Crystal & Space group & System & Theory & Remark & Result & experiment \\
\hline
Gd3MnAlS7 & P63 & at 600 K & r2SCAN meta-GGA & - & wavenumber below which vibrational modes carry 50% of the heat current 35 1/cm; wavenumber below which vibrational modes carry 90% of the heat current 76 1/cm & - \\
Mg$_{5}$Rh$_{2}$ & No. 72 & - & r2SCAN meta-GGA & - & mean net atomic charge of Mg from Bader analysis 1.48 e; mean net atomic charge of Rh from Bader analysis -3.69 e & - \\
CoRh$_{2}$F$_{11}$ & No. 45 & - & r2SCAN+U+rVV10 & - & shortest Rh–F distance 1.80 Å; shortest Co–F distance 2.07 Å & - \\
wurtzite AlSb & - & vacancy on the Sb sublattice & HSE06 hybrid DFT & further charges may be stable & (+/−) level relative to the valence band maximum 0.72 eV; (+/−) level's depth below the conduction band minimum 0.92 eV; (−/3−) level relative to the valence band maximum 1.04 eV; (−/3−) level's depth below the conduction band minimum 0.60 eV & - \\
La$_{6}$MgCo$_{2}$ & No. 12 & - & r2SCAN meta-GGA & - & hyperbolic spectral bandwidth Δ(ħω) 0.00 eV; mean imaginary dielectric constant ε₂ due to interband transitions at wavelengths of 800 to 2500 nm 47 & - \\
Bi2GeTe4 & R-3m & - & HSE06 with spin–orbit coupling & - & Seebeck coefficient S (undoped, DOS scattering, 300 K) -102 μV/K; Seebeck coefficient S (undoped, DOS scattering, 600 K) -57 μV/K; Seebeck coefficient S (undoped, DOS scattering, 900 K) -41 μV/K & - \\
chalcopyrite AgGaS2 & I-42d & self-trapped electron & r2SCAN meta-GGA & no self-trapped carrier was found & self-trapping energy E$_{ST}$ 0.00 eV & - \\
Sr$_{3}$BiGaO$_{6}$ & No. 14 & - & r2SCAN meta-GGA & - & ΔE$_{hull}$ 0.0 meV atom⁻¹; cohesive energy of the solid 4.99 eV/atom; theoretical density 6.26 g/cm³; ΔH$_{f}$ (incl. SOC) -2.450 eV/atom & - \\
BiSbTe3 & P2/m & at 300 K & r2SCAN+rVV10 & - & a-axis lattice thermal conductivity 1.9 W/m-K; κ$_{L}$ along b 1.8 W/m-K; LTC along the c-axis 0.59 W/m-K & BiSbTe3 (R-3m): thermal conductivity = 0.6 W/(m K) (single crystal, in the basal plane, 298 K, lattice part, p-type), thermal conductivity = 1 W/(m K) (lattice part, p-type) \\
NaSmTe$_{2}$ & No. 166 & - & r2SCAN with spin–orbit coupling & The undoped crystal's own electrons and holes change the coefficient by 10 μV/K or more up to 10¹⁸ per cm³ at 900 K, and the second set's often at heavier doping and lower temperature too. Those values hang on the gap, and on giving electrons and holes the same relaxation time. r2SCAN usually makes a gap too narrow. In the DFT code and without spin-orbit coupling, HSE06 gives these bands a gap of 1.72 eV & intrinsic Seebeck coefficient along the a axis at 600 K -84 μV/K; intrinsic Seebeck coefficient along the a axis at 900 K -113 μV/K; intrinsic S$_{cc}$(600 K) -386 μV/K; intrinsic S$_{cc}$(900 K) -222 μV/K & - \\
BaRuZn2Ge & P4/mmm & - & r2SCAN meta-GGA & - & Re(ε) at 633 nm 12; ε$_{2}$ at 633 nm 11 & - \\
Li2Pd3P & R-3m & - & r2SCAN meta-GGA & - & plasma frequency ω$_{p}$ 4.46 eV; root-mean-square Fermi velocity 6.12 ×10⁵ m/s; ρ$_{0}$ × λ 15.8 ×10⁻¹⁶ Ω m²; minimum plasma frequency 4.33 eV; maximum plasma frequency 4.69 eV; ρ$_{0λ}$ along the best axis 13.4 ×10⁻¹⁶ Ω m² & - \\
Sr$_{3}$Ac$_{2}$N$_{4}$ & No. 12 & - & HSE06 hybrid DFT & - & calculated E$_{g}$ 0.00 eV & - \\
RbPbP & No. 156 & - & r2SCAN+rVV10 & - & E(VB) − E(VB−1) 0.53 eV & - \\
Pd$_{3}$Pt$_{3}$Zn & No. 176 & - & r2SCAN meta-GGA & - & PDOS(E$_{F}$) of palladium 4d orbitals per eV per atom of Pd 1.18; PDOS(E$_{F}$) of platinum 5d orbitals per eV per atom of Pt 1.59; PDOS(E$_{F}$) of zinc 3d orbitals per eV per atom of Zn 0.012 & - \\
Ge$_{3}$Bi$_{2}$Te$_{6}$ & No. 160 & - & rVV10 & - & atomic volume 32.4 Å³/atom & volume = 28.37 Å³/atom (diffraction) \\
Cs$_{3}$Re$_{2}$SF$_{10}$ & No. 139 & - & r2SCAN meta-GGA & - & mean net atomic charge of Cs from Bader analysis 0.95 e; mean net atomic charge of Re from Bader analysis 2.41 e; mean net atomic charge of S from Bader analysis -0.62 e; mean net atomic charge of F from Bader analysis -0.70 e & - \\
La$_{4}$AuAg$_{2}$Ga & No. 166 & - & DFT (PBEsol) & - & atomic volume 26.0 Å³/atom & - \\
Ba$_{2}$MgBi$_{2}$ & No. 36 & Bi interstitial & r2SCAN+rVV10 with HSE06 band edges & further charges may be stable & number of unpaired spins in charge state +2 1; number of unpaired spins in charge state 0 1; number of unpaired spins in charge state -1 0.00 & - \\
Be2SnGeP4 & I-4 & Sb on Ge's site & r2SCAN with HSE06 band edges & further charges may be stable & number of unpaired spins in charge state +1 0.00; number of unpaired spins in charge state 0 1 & - \\
Cu$_{4}$Si$_{3}$ & No. 139 & - & r2SCAN meta-GGA & - & atomic volume 12.7 Å³/atom & - \\
Pd$_{2}$Ga/InGaAs$_{2}$(001) & - & - & r2SCAN meta-GGA & - & interface energy E$_{int}$ 0.83 J/m² & - \\
Tl$_{2}$B$_{2}$Se$_{7}$ & No. 15 & calculated at 600 K & r2SCAN+rVV10 & - & single-grain lattice thermal conductivity κ$_{l}$ (a axis, 100 nm grain) 0.38 W/m-K; b-axis lattice thermal conductivity of a single 100 nm grain 0.18 W/m-K; κ$_{L}$ ∥ c (within one 100 nm grain) 0.28 W/m-K & - \\
hcp Gd(10-11) slab & No. 194 & - & r2SCAN meta-GGA & - & WF 3.32 eV & Gd (hcp, P63/mmc): work function = 3.1 eV \\
Si$_{3}$Ge$_{4}$ & No. 12 & - & r2SCAN meta-GGA & - & calculated E$_{g}$ 0.77 eV & - \\
CuAuSn(001) slab & No. 139 & - & DFT (PBEsol) & - & E$_{surf}$ 0.83 J/m² & - \\
Cs$_{3}$Rb$_{4}$NaBr$_{8}$ & No. 166 & - & HSE06 hybrid DFT & - & calculated E$_{g}$ 5.30 eV & - \\
C$_{16}$H$_{11}$OCl & No. 1 & - & r2SCAN+rVV10 & - & atomic volume 9.8 Å³/atom & volume = 10.22 Å³/atom (100 K, diffraction) \\
Co$_{2}$Fe$_{5}$Ni$_{5}$ & No. 12 & - & r2SCAN+rVV10 & - & average DOS within approximately ±0.4 eV of the Fermi level 0.648 states/eV per atom; spin polarization near E$_{F}$ -58.60 %; largest local magnetic moment (spin contribution) 3.039 Bohr magnetons & - \\
BaSrSiO$_{4}$ & No. 19 & - & r2SCAN meta-GGA & - & Kurtz–Perry effective second-harmonic generation coefficient d$_{KP}$ 0.22 pm/V; largest second-harmonic generation d coefficient for all-parallel polarisations 0.30 pm/V; nonlinear optical Miller delta δ$_{M}$ 0.020 pm/V & - \\
hexagonal antiperovskite Ba$_{3}$SbN & No. 194 & H interstitial & r2SCAN+rVV10 with HSE06 band edges & - & (+/−) level relative to the valence band maximum 1.23 eV & - \\
C$_{12}$H$_{12}$F$_{5}$NO$_{4}$Ti & No. 2 & - & r2SCAN+rVV10 & - & carbon 2p occupation number per atom 2.5; band center ε_2p − E$_{VBM}$ of occupied C states -5.71 eV; oxygen 2p occupation number per atom 4.7; band center ε_2p − E$_{VBM}$ of occupied O states -3.50 eV; fluorine 2p occupation number per atom 5.2; band center ε_2p − E$_{VBM}$ of occupied F states -6.52 eV & - \\